{"formula": "Pt2O3", "sg": "Cmmm", "xc": "DFT (r2SCAN)", "density of states at the Fermi level with spin-orbit coupling [per eV per atom]": 0.35, "SOC-corrected cohesive energy [eV/atom]": 4.24}
{"formula": "La4Ti5O2S12", "sg": "Amm2", "xc": "hybrid DFT (HSE06)", "calculated minimum direct band gap [eV]": 1.19}
{"formula": "SnMnCs₂Te₄", "sg": "Fddd", "xc": "r2SCAN+rVV10", "E_f [eV/atom]": -0.82}
{"formula": "theta-Al₂O₃", "case": "Mg_Al-V_Al complex", "xc": "hybrid DFT (HSE06)", "remark": "Mg_Al–v_Al(-3) may not be converged; Mg_Al–v_Al(-4) may not be converged; Mg_Al–v_Al can rearrange into a lower defect", "trap level Et − Ev (3−/4−) [eV]": 2.77, "trap depth Ec − Et (3−/4−) [eV]": 3.80}
{"formula": "Zr3MoRh2", "sg": "P4/mmm", "xc": "DFT (r2SCAN)", "plasma energy ħω_p [eV]": 4.29, "√⟨v_F²⟩ [×10⁵ m/s]": 4.43, "interconnect figure of merit ρλ [×10⁻¹⁶ Ω m²]": 12.9, "lowest plasma frequency ωp [eV]": 3.81, "maximum plasma frequency [eV]": 4.50, "ρλ along the most favorable axis [×10⁻¹⁶ Ω m²]": 11.2}
{"formula": "PdSrSb₂O₆", "sg": "R3", "xc": "rSCAN", "harmonic average of the effective mass of holes over crystal directions [m0]": 4.474}
{"formula": "chalcopyrite CdGeAs2", "sg": "I-42d", "xc": "BLYP", "C33 [GPa]": 62.0, "C44 [GPa]": 33.5, "C66 [GPa]": 31.5, "measured": "C33 = 86.6 GPa (single crystal), C44 = 42.1 GPa (tetragonal, single crystal, 298 K), C66 = 40.8 GPa (chalcopyrite, single crystal, 290 K, ultrasonic wave velocity)"}
{"formula": "SnMgAg₂S₄", "sg": "P4̄2m", "case": "at 300 K", "xc": "DFT (r2SCAN)", "cubic anharmonicity of the forces at classical thermal amplitudes as a percentage of the harmonic term": 23, "percent of heat-carrying phonon scattering due to four-phonon processes": 32, "percentage contribution of tunneling to thermal conductivity": 13}
{"formula": "SnHfS₂", "sg": "R3̄m", "xc": "DFT (r2SCAN)", "R at λ = 450 nm [%]": 30, "R at λ = 550 nm [%]": 49, "R at λ = 633 nm [%]": 48, "R at λ = 650 nm [%]": 49}
{"formula": "CuPt₂Ni₂", "sg": "Immm", "xc": "DFT (r2SCAN)", "minimum Ni–Ni interatomic distance [Å]": 2.48, "minimum platinum–copper bond distance d_min [Å]": 2.51}
{"formula": "Sn₂Ti₆C", "sg": "P3̄m1", "xc": "DFT (r2SCAN)", "imaginary part of the interband dielectric function at 3 eV": 13, "imaginary part of the interband dielectric function at 5 eV": 11}
{"formula": "TiAgAl5", "sg": "P4/mmm", "xc": "optB86b-vdW", "density of states within about 0.2 eV of the Fermi energy [states/eV per atom]": 0.382}
{"formula": "Mn₄ZrHf", "sg": "F4̄3m", "case": "+1% uniaxial strain along [110], other dimensions held", "xc": "hybrid DFT (HSE06)", "remark": "doubtful", "strain energy [meV per atom]": 1.040, "uniaxial stress (+ tensile, − compressive) [GPa]": 1.758}
{"formula": "lithium niobite (NbLiO₂)", "case": "+1.6% biaxial strain in the (11-20) plane", "xc": "r2SCANh", "calculated direct band gap [eV]": 2.223}
{"formula": "Mg4Ga5Al2", "sg": "P2/m", "xc": "DFT (r2SCAN)", "real part of the dielectric function at 633 nm": -36, "imaginary part of the dielectric function at 633 nm": 19}
{"formula": "AuF₂", "sg": "Cmce", "xc": "r2SCAN+rVV10", "volume [Å3/atom]": 14.8}
{"formula": "MoTi₂Si₂", "sg": "P4/mbm", "xc": "DFT (r2SCAN)", "principal component of the electric field gradient at the titanium site [×10²¹ V/m²]": -1.57, "EFG asymmetry parameter η at the Ti site": 0.64, "Ti quadrupolar coupling constant CQ (absolute value) [MHz]": 9.37, "highest pure quadrupole resonance frequency of titanium [MHz]": 1.92, "principal component of the electric field gradient at the molybdenum site [×10²¹ V/m²]": 2.98, "EFG asymmetry parameter η at the Mo site": 0.00}
{"formula": "post-spinel Mn₂NaO₄", "xc": "hybrid DFT (HSE06)", "maximum absolute site-projected moment within Mn spheres [μB]": 3.31}
{"formula": "Cr₅B₃", "sg": "I4/mcm", "xc": "DFT (r2SCAN)", "volume [Å3/atom]": 9.0, "measured": "volume = 9.18 Å³/atom (diffraction)"}
{"formula": "Ge₂SSe₃", "sg": "P3̄m1", "xc": "r2SCAN+rVV10", "lowest ω_opt(Γ) (< 0 if imaginary) [cm⁻¹]": 75.93}
{"formula": "NaMgF₃(001) on trigonal SiO₂(101̄0)", "xc": "r2SCAN+rVV10 with HSE06 band edges", "valence band offset of the film with respect to the substrate [eV]": -1.26, "conduction band offset of the film with respect to the substrate [eV]": 0.48}
{"formula": "NpFr₂Cl₆", "sg": "P3̄m1", "xc": "r2SCAN+rVV10", "E_above_hull [meV per atom]": 0.0, "mass density [g/cm3]": 5.06, "formation energy with SOC [eV/atom]": -2.370}
{"formula": "WRbCl₆", "sg": "C2/c", "xc": "r2SCAN+U+rVV10", "E_above_hull [meV per atom]": 0.0, "mass density [g/cm3]": 3.80}
{"formula": "ZnAg₄Mg₃", "sg": "I4/mmm", "xc": "DFT (r2SCAN)", "minimum silver–zinc bond distance d_min [Å]": 2.78, "minimum magnesium–silver bond distance d_min [Å]": 2.78}
{"formula": "Ca₃BCNCl₂", "sg": "Pnma", "case": "at 300 K", "xc": "DFT (r2SCAN)", "phonon thermal conductivity in the a direction inside one 100 nm grain [W/m-K]": 1.4, "intragranular κ_lat along the b axis (grain size 100 nm) [W/m-K]": 4.9, "κL along c in a single 100 nm grain [W/m-K]": 1.9}
{"formula": "AlYCaO₄", "sg": "I4mm", "xc": "DFT (r2SCAN)", "remark": "signs depend on the cell's orientation", "r33 (ionic) [pm/V]": -2.11, "r13 (ionic) [pm/V]": 0.30, "r51 (ionic) [pm/V]": -0.78}
{"formula": "C₂H₆O₆P₂Pu", "sg": "P2₁/c", "xc": "r2SCAN+rVV10", "calculated minimum direct band gap [eV]": 1.39, "calculated energy gap including spin-orbit interaction [eV]": 1.43}
{"formula": "C₁₂H₁₀N₄O₆", "sg": "C2/c", "xc": "hybrid DFT (HSE06)", "calculated E_gap [eV]": 2.87}
{"formula": "FePSe", "sg": "P2₁/c", "xc": "r2SCAN shifted to the HSE06 gap", "b-axis refractive index at 589 nm": 4.46, "589 nm refractive index for polarization 8° off the c-axis": 4.52, "refractive index nearly perpendicular to (100) at a wavelength of 589 nm": 5.23}
{"formula": "BiP5", "sg": "P21/m", "xc": "r2SCAN with spin–orbit coupling", "remark": "The undoped crystal's own electrons and holes change the coefficient by 10 μV/K or more up to 10²⁰ per cm³ at 300 K, up to 10²⁰ at 600 K and up to 10²⁰ at 900 K, and the second set's often at heavier doping and lower temperature too. Those values, of which some even have their sign reversed, hang on the overlap, and on giving electrons and holes the same relaxation time. r2SCAN can close a real gap. HSE06 gives these bands no gap", "intrinsic σ/τ at 300 K [×10¹⁸ per Ω m s]": 17, "intrinsic σ/τ at 600 K [×10¹⁸ per Ω m s]": 20, "intrinsic σ/τ at 900 K [×10¹⁸ per Ω m s]": 25}
{"formula": "InYBa₃Sb₄", "sg": "P2₁/m", "xc": "DFT (r2SCAN)", "calculated minimum direct band gap [eV]": 0.21}
{"formula": "WTiB", "sg": "Cmcm", "xc": "DFT (r2SCAN)", "real part of the dielectric function at 633 nm": 5.2, "imaginary part of the dielectric function at 633 nm": 25}